| formula | space group | system | functional | remark | volume [Å³ per atom] | experimental value |
|---|---|---|---|---|---|---|
| YAg2 | I4/mmm | - | HSE06+D3 | - | 20 | - |
| CuGaSTe | I212121 | - | r2SCAN meta-GGA | - | 23 | - |
| WO₃ (tungsten trioxide) | P2₁2₁2₁ | - | r2SCAN meta-GGA | - | 14 | WO3 (P21/c): volume = 13.22 Å³/atom (diffraction) |
| RhZr₂Mg | P4mm | under 4.5 GPa | HISS | - | 19 | - |
| AlHf₆P₂ | P4/ncc | - | r2SCAN+rVV10 | - | 18 | - |
| PtIr₂Ni | I-4m2 | - | r2SCAN meta-GGA | - | 14 | - |
| MgCd₅Te₅S | Cm | - | r2SCAN meta-GGA | - | 27 | - |
| GaPt₆Sr₂Ge | C2/m | - | r2SCAN meta-GGA | - | 21 | - |
| LaMg₂Ba | Fm-3m | - | DFT-LDA | - | 33 | - |
| Pd4Te3Se2 | C2/m | - | r2SCAN meta-GGA | - | 22 | - |
| Ni₂ZrSc | Fm-3m | - | AM05 | - | 16 | - |
| Li6V2O7 | P-1 | - | r2SCAN+U | - | 9 | - |
| Hf3ZrMn2GaSb2 | Amm2 | - | DFT (PBEsol) | not the ground state | 20 | - |
| CsCN5 | P21/c | - | r2SCAN meta-GGA | - | 16 | volume = 16.35 Å³/atom (293 K, diffraction) |
| AlPtNb₆ | Pm-3 | - | r2SCAN meta-GGA | - | 17 | - |
| PtSi (platinum silicide) | P4/nmm | - | AM05 | - | 14 | PtSi (Pnma): volume = 14.79 Å³/atom (diffraction) |